r2SCAN predicts that TaNi12Sn3 in P4/mmm has a Ta 5d electron count per atom (filled states) of 4.1, a barycentre of the filled part of the Ta 5d band referenced to the Fermi energy of -3.81 eV, a Ni 3d electron count per atom (filled states) of 8.9, a barycentre of the filled part of the Ni 3d band referenced to the Fermi energy of -2.11 eV, a Sn 5s electron count per atom (filled states) of 1.5 and a barycentre of the filled part of the Sn 5s band referenced to the Fermi energy of -8.79 eV.
r2SCAN with spin–orbit coupling predicts that Ba4Pb2Zn4B14O31 in P1 has a valence-band spin-splitting energy of 0.00 meV, a valence-band spin-splitting constant of 0.06 eV Å and a spin splitting ΔCB of 66 meV.
r2SCAN with spin–orbit coupling gives FeCoIrAl in F-43m an orbital moment μL of Fe for spins parallel to the a axis of 0.070 μ_B, an orbital moment μL of Co for spins parallel to the a axis of 0.020 μ_B and an orbital moment μL of Ir for spins parallel to the a axis of 0.032 μ_B.
Measurements on BaZrO3 (Pm-3m) find a volume of 14.73 Å³/atom (diffraction). PET-OMat-S (machine-learned potential) gives cubic BaZrO3 in Pm-3m a V/N of 15.2 Å^3/atom.
rev-vdW-DF2 predicts that half-Heusler TiCoSn has a formation enthalpy of -0.34 eV/atom.
r2SCAN+U predicts that the cerium americium vanadium oxide Ce3AmV4O16 in #115 has a calculated full band gap of the gapped spin channel of 3.58 eV.
HSE06 gives the (11-20) surface plane of Co-Au-Cu-Sn compound Co2AuCu3Sn6 in #149 (slab thickness = 3.5 Å) a density of states N(E) averaged over approximately EF ± 0.2 eV of 0.395 states/eV per atom.
PBEsol predicts that chalcopyrite ZnSnN2 has a V/N of 13.3 Å^3/atom.
r2SCAN gives the Nb-Ru-Pd compound Nb2Ru3Pd3 in #47 a Nb–Ru nearest-neighbor distance of 2.69 Å, a minimum Pd–Pd interatomic distance of 2.72 Å and a Ru–Pd nearest-neighbor distance of 2.72 Å.
diffusion Monte Carlo on cohesion (with LDA's fixed nodes, against r2SCAN) gives Li2SrSiSe4 in I-42m a DMC correction to E_coh of 0.06 eV/atom.
r2SCAN with HSE06 band edges gives the Fe interstitial in monoclinic Ga2O3 (remark: further charges may be stable) a PL band width W(300 K) for electron capture by the +3 state of 0.66 eV.
PET-MAD-S 1.6 (machine-learned potential) predicts that the Ta-W-Ru compound Ta4W2Ru3 in #164 has an elastic constant C44 of 86.46 GPa, a VRH Poisson's ratio of 0.312, a longitudinal sound speed in the polycrystalline material of 4.510 km/s, an aggregate shear-wave velocity VS of 2.357 km/s and a Debye temperature ΘD from the average sound velocity of 311.6 K.